Values from experiment

compound, source, volume of the unit cell
"FeSe (tetragonal P4/nmm, P4/nmm, Z = 2, single crystal, 300 K, X-ray diffraction)", experimental, "78.49 Å³, or 19.62 Å³ per atom"
"C6H5N (Pc, Z = 4, 223 K, diffraction)", experimental, "482.6 Å³, or 10.05 Å³ per atom"
"SiC (β (sphalerite), F-43m, 8 atoms per cell, 298 K)", experimental, "82.2 Å³, or 10.27 Å³ per atom"
"NaCaAsO4 (Pnma, Z = 4, 173 K, diffraction)", experimental, "401 Å³, or 14.32 Å³ per atom"
"ZnIn2Te4 (defect chalcopyrite, I-4, Z = 2, 298 K)", experimental, "458.7 Å³, or 32.77 Å³ per atom"
"KB6 (CaB6 type, Pm-3m, Z = 1, 300 K, X-ray diffraction)", experimental, "75.79 Å³, or 10.83 Å³ per atom"
"Tb3GaCoS7 (P63, 24 atoms per cell, 173 K, diffraction)", experimental, "488.8 Å³, or 20.37 Å³ per atom"
"C5H3N2O2 (Fmmm, 96 atoms per cell, 293 K, diffraction)", experimental, "946.5 Å³, or 9.86 Å³ per atom"